Calculated properties

Ag2BeGeTe4 (I-4) by r2SCAN -> clamped-ion permittivity ε∞ computed with the r2SCAN functional 11.31
bismuth orthoborate (P21/c) by r2SCAN -> clamped-ion permittivity ε∞ computed with the r2SCAN functional 4.20
Ba2B3O4F5 (P21) by r2SCAN -> clamped-ion permittivity ε∞ computed with the r2SCAN functional 2.57
Ac2O2Te (Amm2) by r2SCAN -> clamped-ion permittivity ε∞ computed with the r2SCAN functional 5.14
Rb3TaS4 (Pnma) by r2SCAN -> clamped-ion permittivity ε∞ computed with the r2SCAN functional 3.29
lithium tetrahydridoberyllate (R-3) by r2SCAN -> clamped-ion permittivity ε∞ computed with the r2SCAN functional 2.93
GeS2 (I-42d) by r2SCAN -> clamped-ion permittivity ε∞ computed with the r2SCAN functional 5.32
lithium zinc nitride (F-43m) by r2SCAN -> clamped-ion permittivity ε∞ computed with the r2SCAN functional 6.59
disodium disilicate (P21/c) by r2SCAN -> clamped-ion permittivity ε∞ computed with the r2SCAN functional 2.30
CuNbN2 (R-3m) by r2SCAN -> clamped-ion permittivity ε∞ computed with the r2SCAN functional 16.53
plumbous iodide (P-62m) by r2SCAN -> clamped-ion permittivity ε∞ computed with the r2SCAN functional 8.43; vs experiment: PbI2 (P-3m1): electronic permittivity 7.2 (single crystal, in the basal plane, 300 K, spectroscopic ellipsometry)
TlAg3S2 (C2/m) by r2SCAN -> clamped-ion permittivity ε∞ computed with the r2SCAN functional 9.54